First-principles data

Rb3SnF7 [Cm] / r²SCAN / V/N 19 Å³ per atom
tetragonal ZrCuGe₂ [P4/nmm] / r²SCAN / V/N 16 Å³ per atom
rhombohedral Pd₂AuBi₄ [R3̄m], pressurized to 1 GPa / r²SCAN / V/N 25 Å³ per atom
cubic Rb₆O₂Te [Fm3̄m] / r²SCAN / V/N 39 Å³ per atom
monoclinic LiCuMn₂O₄ [C2/m] / r²SCAN+U / V/N 10 Å³ per atom
monoclinic PdS₂ [P2₁/c] / r²SCAN+rVV10 / V/N 19 Å³ per atom; vs experiment: PdS2 (Pbca): volume 18.99 Å³/atom (diffraction)
orthorhombic Pb₉Ti₇O₃₂ [Fmm2], NM calculation / HSE06 / V/N 12 Å³ per atom
Lu4Sc2Zn5Si [Cm] / r²SCAN / V/N 20 Å³ per atom
cubic PdGa [Pm3̄m] / MS-PBEl / V/N 14 Å³ per atom; vs experiment: PdGa (P213): volume 14.68 Å³/atom (295 K, diffraction)
In3(BF4)2 [R-3m] / r²SCAN / V/N 17 Å³ per atom
hexagonal Mg₂W₃O₈ [P6₃mc] / r²SCAN / V/N 11 Å³ per atom
YbGa2Ge3 [Cmc21] / r²SCAN / V/N 21 Å³ per atom; vs experiment: volume 21.68 Å³/atom (diffraction)
monoclinic Cd₂Sn₂SbP₃ [C2] / r²SCAN+rVV10 / V/N 27 Å³ per atom
hexagonal WNi₇ [P6̄m2], uniaxial strain ∥ [11̄00]: -1.5% / EAM (force field) / V/N 12 Å³ per atom
orthorhombic Y₄AsBiSb₂ [Cmmm] / PBEsol / V/N 28 Å³ per atom
orthorhombic Cu₂FeOCl₂ [Cmc2₁] / r²SCAN+U / V/N 17 Å³ per atom
tetragonal TaW₄ [I4/m] / HSE06 / V/N 16 Å³ per atom
Sc3NiCu2 [Cmmm], +3% biaxial strain in the (001) plane / PET-OMat-S (machine-learned potential) / V/N 17 Å³ per atom
hexagonal InYAl [P6₃/mmc] / LDA / V/N 22 Å³ per atom
monoclinic Rb₃LiOsO₄ [C2/c] / r²SCAN / V/N 18 Å³ per atom
CaFe2O4-type SrSc₂O₄ / SevenNet-l3i5 (machine-learned potential) / V/N 13 Å³ per atom
trigonal SrMgAu₂Si₂ [P3̄m1] / r²SCAN+SOC / V/N 20 Å³ per atom
monoclinic PdCu₂ [C2/m], uniaxial strain ∥ [100]: +2.4% / HSE06 / V/N 13 Å³ per atom
orthorhombic BaPtNiAl₅ [Imm2] / PET-OMat-S (machine-learned potential) / V/N 20 Å³ per atom
LiOH·H2O [C2/m] / r²SCAN+rVV10 / V/N 7 Å³ per atom; vs experiment: volume 7.59 Å³/atom (diffraction)
Ba2Nd2Cu2Ti2O11 [P4/mmm] / r²SCAN / V/N 13 Å³ per atom; vs experiment: volume 12.70 Å³/atom (diffraction)
orthorhombic GaAl₃PAs₃ [Amm2], under biaxial strain of -3% in the (001) plane / PET-OMat-S (machine-learned potential) / V/N 22 Å³ per atom
monoclinic Zr₃Zn₂Ga₄ [C2/m] / r²SCAN / V/N 17 Å³ per atom
monoclinic MgZn₇S₄O₄ [Cm] / LDA / V/N 15 Å³ per atom
monoclinic Gd₃Nb₄O₃ [C2/m] / r²SCAN / V/N 18 Å³ per atom
LiGdSn [P63mc] / r²SCAN / V/N 24 Å³ per atom
orthorhombic Mo₂OsB₂ [Pnnm] / r²SCAN / V/N 11 Å³ per atom